Simulation summary

- CdNi₂Co (P4/mmm): PET-OMat-S (machine-learned potential) Hill-averaged shear modulus GH 53.98 GPa, Hill-averaged Young's modulus 143.8 GPa, stiffness matrix element C11 212.7 GPa, stiffness matrix element C12 90.22 GPa, stiffness matrix element C13 126.6 GPa, stiffness matrix element C33 174.3 GPa
- Ni₂RuW (P4/mmm): MACE-MPA-0 (machine-learned potential) Hill-averaged shear modulus GH 119.5 GPa, Hill-averaged Young's modulus 310.6 GPa, stiffness matrix element C11 374.1 GPa, stiffness matrix element C12 212.0 GPa, stiffness matrix element C13 184.5 GPa, stiffness matrix element C33 419.6 GPa
- ordered Mg₀.₄Cd₀.₄Zn₀.₂S (R3m): MACE-MPA-0 (machine-learned potential) Hill-averaged shear modulus GH 25.17 GPa, Hill-averaged Young's modulus 67.61 GPa, stiffness matrix element C11 105.6 GPa, stiffness matrix element C12 63.10 GPa, stiffness matrix element C13 46.41 GPa, stiffness matrix element C33 123.7 GPa
- InLaMgSr (P4mm): PET-MAD-S 1.6 (machine-learned potential) Hill-averaged shear modulus GH 15.02 GPa, Hill-averaged Young's modulus 38.97 GPa, stiffness matrix element C11 40.39 GPa, stiffness matrix element C12 28.78 GPa, stiffness matrix element C13 26.41 GPa, stiffness matrix element C33 44.58 GPa
- Cu₄NiTa (F-43m): SevenNet-l3i5 (machine-learned potential) Hill-averaged shear modulus GH 46.31 GPa, Hill-averaged Young's modulus 130.8 GPa, stiffness matrix element C11 318.4 GPa, stiffness matrix element C12 212.2 GPa, stiffness matrix element C44 42.25 GPa, Voigt-Reuss-Hill Poisson ratio ν_VRH 0.412
- lanthanum oxytelluride (La₂O₂Te) (I4/mmm): PBEsol Hill-averaged shear modulus GH 36.88 GPa, Hill-averaged Young's modulus 94.85 GPa, stiffness matrix element C11 158.2 GPa, stiffness matrix element C12 41.46 GPa, stiffness matrix element C13 42.97 GPa
- Pt5CuP (P4/mmm): PET-OMat-S (machine-learned potential) Hill-averaged shear modulus GH 63.14 GPa, Hill-averaged Young's modulus 172.4 GPa, stiffness matrix element C11 282.4 GPa, stiffness matrix element C12 204.4 GPa, stiffness matrix element C13 166.1 GPa, stiffness matrix element C33 285.2 GPa
- niobium(III) nitride (NbN) (Fm-3m): MACE-MPA-0 (machine-learned potential) Hill-averaged shear modulus GH 63.73 GPa, Hill-averaged Young's modulus 179.8 GPa, stiffness matrix element C11 635.3 GPa, stiffness matrix element C12 184.8 GPa, stiffness matrix element C44 17.09 GPa, Voigt-Reuss-Hill Poisson ratio ν_VRH 0.410; vs experiment: shear modulus 165 GPa (Voigt average of elastic constants measured by neutron scattering), Young's modulus 400 GPa (sound velocity), C11 608 GPa (295 K, neutron scattering), C12 134 GPa (295 K, neutron scattering), C44 117 GPa (295 K, neutron scattering), Poisson's ratio 0.26 (sound velocity)
- Ru (Fm-3m): MACE-MPA-0 (machine-learned potential) Hill-averaged shear modulus GH 214.8 GPa, Hill-averaged Young's modulus 527.0 GPa, stiffness matrix element C11 524.3 GPa, stiffness matrix element C12 220.5 GPa, stiffness matrix element C44 270.9 GPa, Voigt-Reuss-Hill Poisson ratio ν_VRH 0.227; vs experiment: Ru (cph, P63/mmc): Young's modulus 417 GPa; Ru (hcp, P63/mmc): shear modulus 171 GPa (298 K, approximate), Poisson's ratio 0.25
- Pt₄Co₂Pd₂Fe (Cm): EAM (force field) Hill-averaged shear modulus GH 69.59 GPa, Hill-averaged Young's modulus 191.2 GPa, Voigt-Reuss-Hill Poisson ratio ν_VRH 0.374, aggregate compressional wave velocity VP 4.665 km s⁻¹, isotropic aggregate VS 2.093 km s⁻¹, θD from elastic constants 294.8 K
- ordered Hf₀.₅Zr₁.₅Mo₃Cr (R3m): MACE-MPA-0 (machine-learned potential) Hill-averaged shear modulus GH 63.61 GPa, Hill-averaged Young's modulus 169.6 GPa, max. Γ phonon freq. (computed cell) 228.8 1/cm, Hf₂Mo₃Cr–Zr₂Mo₃Cr mixing energy (R-3m endmembers as reference) 0.567 meV/atom, Voigt-Reuss-Hill Poisson ratio ν_VRH 0.333, aggregate compressional wave velocity VP 5.323 km s⁻¹
- ordered AlP₀.₄As₀.₄Sb₀.₂ (Imm2): PET-OMAD-S (machine-learned potential) Hill-averaged shear modulus GH 35.29 GPa, Hill-averaged Young's modulus 90.52 GPa, Voigt-Reuss-Hill Poisson ratio ν_VRH 0.283, hardness (Vickers, empirical estimate) 5.328 GPa, aggregate compressional wave velocity VP 5.864 km s⁻¹, isotropic aggregate VS 3.228 km s⁻¹
- ordered Cd₀.₂Hg₀.₈Se₀.₂Te₀.₈ (Imm2): PBEsol Hill-averaged shear modulus GH 14.25 GPa, Hill-averaged Young's modulus 38.54 GPa, Voigt-Reuss-Hill Poisson ratio ν_VRH 0.352, aggregate compressional wave velocity VP 2.879 km s⁻¹, isotropic aggregate VS 1.376 km s⁻¹, θD from elastic constants 143.4 K
- ZnCa₂O₃ (P-3m1): PBEsol Hill-averaged shear modulus GH 47.77 GPa, Hill-averaged Young's modulus 128.0 GPa, stiffness matrix element C11 208.7 GPa, stiffness matrix element C12 114.9 GPa, stiffness matrix element C13 80.61 GPa
- NiZrSi₄ (R-3m): PET-OMat-S (machine-learned potential) Hill-averaged shear modulus GH 63.01 GPa, Hill-averaged Young's modulus 161.2 GPa, stiffness matrix element C11 193.9 GPa, stiffness matrix element C12 97.11 GPa, stiffness matrix element C13 63.17 GPa, stiffness matrix element C33 259.4 GPa
- Sc₂AsSe (R-3m): MACE-MPA-0 (machine-learned potential) Hill-averaged shear modulus GH 51.02 GPa, Hill-averaged Young's modulus 123.7 GPa, stiffness matrix element C11 137.5 GPa, stiffness matrix element C12 34.94 GPa, stiffness matrix element C13 45.06 GPa, stiffness matrix element C33 119.0 GPa